Simulation summary

DFT (r2SCAN) predicts that Ta2BiO6F [Imma, no. 74] has a field gradient Vzz (Bi) of 17.3 ×10²¹ V/m², a field gradient's asymmetry (Bi) of 0.85, a quadrupole coupling size (Bi) of 177 MHz, a highest NQR line (Bi) of 27.7 MHz, a field gradient Vzz (F) of 5.83 ×10²¹ V/m² and a field gradient's asymmetry (F) of 0.91.
r²SCAN+rVV10 gives SrAs2Te [Cmcm, no. 63] an energy of formation of -0.99 eV/atom.
r²SCAN with HSE06 band edges predicts that a Vac_F center in BaCa2C2O6F2 [Cmcm, no. 63] (in the growth limit that most favours this defect) (remark: further charges may be stable) has a formation energy with Fermi level at valence band top (charge +1) of -2.90 eV, a formation energy with Fermi level at valence band top (charge 0) of 2.34 eV and a formation energy with Fermi level at valence band top (charge -1) of 8.90 eV.
hybrid DFT (HSE06) gives a Vac_O center in amorphous Hf18.18Si18.18O45.45N18.18 (avg. over sites) (remark: this method failed its lab check in oxides; a learned potential made the glass) a transition level above valence band (+2/+1) of 3.10 eV, a transition level below conduction band (+2/+1) of 1.29 eV, a transition level above valence band (+1/0) of 2.02 eV, a transition level below conduction band (+1/0) of 2.36 eV, a transition level above valence band (0/-1) of 3.80 eV and a transition level below conduction band (0/-1) of 0.58 eV.
DFT (r2SCAN) predicts that a vacancy of Hf next to a vacancy of O in HfO2 [Pca21] (remark: v_Hf(-4) may not be converged; v_Hf can rearrange into a lower defect) has a binding energy (positive if they attract) (v_Hf(-4) + v_O(+2) → v_Hf–v_O(-2)) of 3.15 eV and a binding energy (positive if they attract) (v_Hf(-4) + v_O(+1) → v_Hf–v_O(-3)) of 1.83 eV.
DFT-LDA gives ZnTlF3 [Pm-3m, no. 221] a lowest optical phonon at the zone centre (negative if imaginary) of 85.51 cm⁻¹.
DFT (r2SCAN) gives Zr3PSe3 [P21/m] a permittivity at 633 nm (ε1) of 4.7 and a permittivity at 633 nm (ε2) of 11.
hybrid DFT (HSE06) predicts that CaZn2P2 [P-3m1] has a volume of 19.3 Å³/atom. In experiments on CaZn2P2 (P-3m1), the volume is 19.31 Å³/atom (diffraction).
r²SCAN+rVV10 predicts that Ni2TaTe2S [P21/m, no. 11] has a states at the Fermi level of 0.51 per eV per atom.
HISS+SOC gives Ta6CN2 [P-31m, no. 162] a calculated band gap of 0.00 eV.
hybrid DFT (HSE06) predicts that La2Ce3YN6 [C2/m] has a sizes of the largest moments within atomic spheres (Ce) of 0.81 μB.
Meep, on r²SCAN predicts that Os2BaSi2 [I4/mmm, no. 139] has a contrast of the mask's dense lines of 97.5 % and a mask's difference in best focus between two pitches of 6.0 nm.
r²SCAN+U predicts that CoBa2CsO4 [Cmcm, no. 63] has an energy above hull of 45 meV/atom and a density of 5.35 g/cm³.
DFT (r2SCAN) gives TmAsS [Pnma] a states at the Fermi level per eV per atom of its element (Tm 5d) of 0.003, a states at the Fermi level per eV per atom of its element (As 4s) of 0.003, a states at the Fermi level per eV per atom of its element (As 4p) of 0.020 and a states at the Fermi level per eV per atom of its element (S 3p) of 0.001.
DFT (r2SCAN) gives Zn6Cu8Mn [R-3, no. 148] a quadrupole coupling size (Zn) of 10.2 MHz and a highest NQR line (Zn) of 2.78 MHz.
DFT (r2SCAN) predicts that CaMgPd4Sn2 [R-3m] has an interband ε2 (3 eV) of 7.1 and an interband ε2 (5 eV) of 5.9.
r²SCAN+rVV10 shifted to the HSE06 gap gives NH8Cl5 [I41/a, no. 88] an onset of direct absorption at 1 per μm of 7.19 eV, a calculated onset above band gap of 0.23 eV, an onset of direct absorption at 10 per μm of 7.85 eV, a direct absorption at 589 nm of 0.00 per μm and an efficiency of an ideal solar cell 0.5 μm thick by direct absorption of 0.0 %.
DFT (r2SCAN) predicts that Ba2As2O5 [P21/c] (at 300 K) has a lattice thermal conductivity (a) of 1.6 W/(m K), a lattice thermal conductivity (b) of 1.3 W/(m K) and a lattice thermal conductivity (c) of 1.1 W/(m K).
DFT (r2SCAN) predicts that Fe8VS8 [Fm-3m] has an energy of formation of -0.58 eV/atom.
DFT (r2SCAN) predicts that Zn2Ag [C2/m, no. 12] has a shear modulus of 36.8 GPa, a Young's modulus of 98.4 GPa, a Poisson ratio of 0.34, a density of 8.74 g/cm³, a hydrostatic bulk modulus of 101 GPa and a universal anisotropy index of 0.20.
HSE06+D3(BJ) gives TaCsOBrF3 [P1, no. 1] (remark: without LO-TO splitting) a top optical phonon of 641 cm-1.
r²SCAN+U gives MnNaBrF2 [P21/m, no. 11] a net moment of 0.00 μB/atom.
PET-MAD-S 1.6+D3(BJ) (machine-learned potential) predicts that CdHgZn2Se4 [Cm] (+2% uniaxial strain along [100]) has a lowest optical phonon at the zone centre (negative if imaginary) of 24.32 cm⁻¹.
DFT (PBEsol) gives ScSbSe [P4/nmm] (+4.5% uniaxial strain along [001], other dimensions held) a lowest optical phonon at the zone centre (negative if imaginary) of 45.26 cm⁻¹.